- manganese germanide (Mn₈Ge) (Fmmm): r2SCAN+DMFT at 600 K with a fixed double counting, paramagnetic DMFT spectral gap in the paramagnetic state 0.0 eV, highest DMFT-calculated instantaneous local moment along the quantization axis 3.48 Bohr magnetons, largest screened local moment along one axis from paramagnetic DMFT 3.23 Bohr magnetons
- dysprosium holmium thulium nitride (DyHoTm₂N₄) (P2/m): HSE06 (remark: 4f levels left out) calculated electronic band gap 0.9 eV
- CaLa2GeO6 (R-3): r²SCAN incompressibility 142 GPa
- NaAlF₄ (sodium tetrafluoroaluminate) (Cmcm), valence-band holes: HSE06+SOC thermopower at room temperature for a doping level of 1e+18 cm⁻³ 750 uV/K, thermopower at room temperature for a doping level of 1e+19 cm⁻³ 552 uV/K, thermopower at room temperature for a doping level of 1e+20 cm⁻³ 354 uV/K, thermopower at room temperature for a doping level of 1e+21 cm⁻³ 159 uV/K
- lithium bismuth plutonium sulfide (Li₃Bi₂PuS₆) (C2/m): r²SCAN atomic volume 22 Å³/atom
- nickel rhodium tantalum oxide (NiRhTaO₆) (P4₂nm): r2SCAN+U shifted to the HSE06 gap refractive index n (λ → ∞) 3.51, electronic contribution to the dielectric constant 12.3, real refractive index (589 nm) 2.64, double refraction at long wavelengths 0.252, refractive-index anisotropy at 589 nm 0.593, lowest photon energy with direct absorption coefficient α_dir ≥ 1 μm⁻¹ 1.16 eV
- intermetallic Sr₄Pd₃Bi₈ (P-4m2): r2SCAN+rVV10 Im ε_inter at ħω = 3 eV 4.8, Im ε_inter at ħω = 5 eV 6.7
- ZrCoRhSi2 (I-4m2): r²SCAN elastic tensor component C11 292 GPa, elastic tensor component C12 114 GPa, elastic tensor component C13 116 GPa, elastic tensor component C33 341 GPa, elastic tensor component C44 106 GPa, elastic tensor component C66 135 GPa
- I4/mcm Co2B(101) on F-43m CdS(110): r2SCAN+rVV10 with HSE06 band edges (remark: this method failed a lab check: a barrier's change between two metals on one substrate) ΦBn 0.189 eV, ΦBp 1.92 eV
- delafossite CuAlO2 (R-3m), -2% uniaxial strain along [0001]: rigid-ion Morse (force field) atomic volume 10 Å³/atom; vs experimental value: unstrained CuAlO2 (R-3m): volume = 10.04 Å³/atom (diffraction)
- ordered Sr₀.₇₅Ba₀.₂₅S (Cmmm): MACE-MPA-0 (machine-learned potential) ΔHf -2.1 eV atom⁻¹
- intermetallic Ti₂Pd (Cmcm): r²SCAN nearest-neighbour bond length d(Ti–Pd) 2.79 angstrom
- titanium molybdenum rhenium selenide (TiMoReSe₆) (P3m1): LAK DOS within ~0.2 eV of EF 0.305 states/eV per atom, highest spin magnetic moment among all atomic sites 1.077 Bohr magnetons
- Bi₂SbTe₃ (P-3m1): r2SCAN+rVV10 real dielectric function ε1(633 nm) 1.7, ε2 at 633 nm 58
- Zr₃O₃N₂ (Cm), point defect Nᵢ: DD-RSH-CAM (remark: further charges may be stable) (−/3−) thermodynamic transition level above the valence band edge 3.13 eV, (−/3−) thermodynamic transition level below the conduction band edge 1.46 eV
- Pnnm Zr2Se(010) on P-3m1 ZrSe2(0001): r2SCAN+rVV10 (remark: this method failed a lab check: work of separation) work of separation per unit area 1.61 J m⁻²
- intermetallic Ti₄CuAg (P4/mmm): r²SCAN incompressibility 127 GPa
- ordered SrS₀.₂₅Se₀.₇₅ (R-3m): r²SCAN a-axis lattice constant 4.394 angstrom, c-axis length 43.08 angstrom, crystal density 4.284 g/cc, average distance from each atom to its closest neighbor 3.100 angstrom
- C₁₂H₁₂N₂O₄ (P-1): r2SCAN+rVV10 energy above the ground-state hull 160 meV per atom, cohesive energy per atom 5.06 eV atom⁻¹, crystal density 1.53 g/cc
- lithium uranium bromide (Li₂UBr₆) (C2/m): HSE06 calculated smallest direct gap 2.99 eV
- I4/mmm BaO2(001) on F-43m AlP(100): r2SCAN+rVV10 minimum distance across the interface d_min 1.58 angstrom, interface dipole Δ -3.54 eV
- yttrium scandium sulfide (YScS) (P4/nmm): r²SCAN incompressibility 82 GPa
- UI2Cl (Cmcm): r2SCAN+rVV10 shifted to the HSE06 gap calculated energy difference ΔE (absorption onset minus band gap) 0.04 eV, lowest photon energy with direct absorption coefficient α_dir ≥ 10 μm⁻¹ 1.93 eV, maximum theoretical PV efficiency for a 0.5-micrometer-thick absorber (direct absorption only) 26.9 %
- Ca₂Ti₂S₃O₃ (Fmm2): PBEsol (remark: doubtful) hole effective mass (harmonic mean over directions) 0.417 m0
- delafossite silver aluminum oxide (R-3m), point defect Ti(Al): r2SCAN with HSE06 band edges (remark: further charges may be stable) number of unpaired spins in charge state +1 0.00, number of unpaired spins in charge state 0 1
- BiCu(PO₄)₂ (P2₁/m): r²SCAN bulk/shear modulus ratio 1.16, longitudinal speed of sound 3.48 km/s, shear wave velocity 2.20 km/s, Debye-averaged speed of sound 2.43 km/s, TD 308 K, glass limit of κ_lat 0.80 W m⁻¹ K⁻¹
- intermetallic Y₃Pd₂Al (P4/mmm): PET-OMAD-S (machine-learned potential) ΔHf -0.7 eV atom⁻¹
- ordered Ta₀.₅Nb₁.₅GaB (P3m1): r²SCAN orbital-resolved DOS at EF for Ta 5d (eV⁻¹ per Ta atom) 0.36, orbital-resolved DOS at EF for Nb 4d (eV⁻¹ per Nb atom) 0.40, orbital-resolved DOS at EF for Ga 4s (eV⁻¹ per Ga atom) 0.006, orbital-resolved DOS at EF for Ga 4p (eV⁻¹ per Ga atom) 0.11, orbital-resolved DOS at EF for B 2p (eV⁻¹ per B atom) 0.022
- YFe2GeSi (I4mm), +0.75% biaxial strain in the (001) plane: PBEsol softest optical mode frequency at q = 0 (negative if unstable) 145.4 cm⁻¹
- Si2C2H3Cl5 (P-1): r2SCAN+rVV10 elastic tensor component C24 3.5 GPa, elastic tensor component C25 -3.5 GPa, elastic tensor component C26 -1.3 GPa, elastic tensor component C34 2.0 GPa, elastic tensor component C35 -0.5 GPa, elastic tensor component C36 -1.2 GPa
- cubic ZnS(110)/triclinic HfZrO₄(001) [baddeleyite (001)] junction, coincidence cell 2: r2SCAN+rVV10 work of separation per unit area 0.697 J m⁻², minimum distance across the interface d_min 1.95 angstrom, interface dipole Δ 0.269 eV
- Rb₂PuO₂Cl₄ (C2/m): HSE06 calculated smallest direct gap 2.84 eV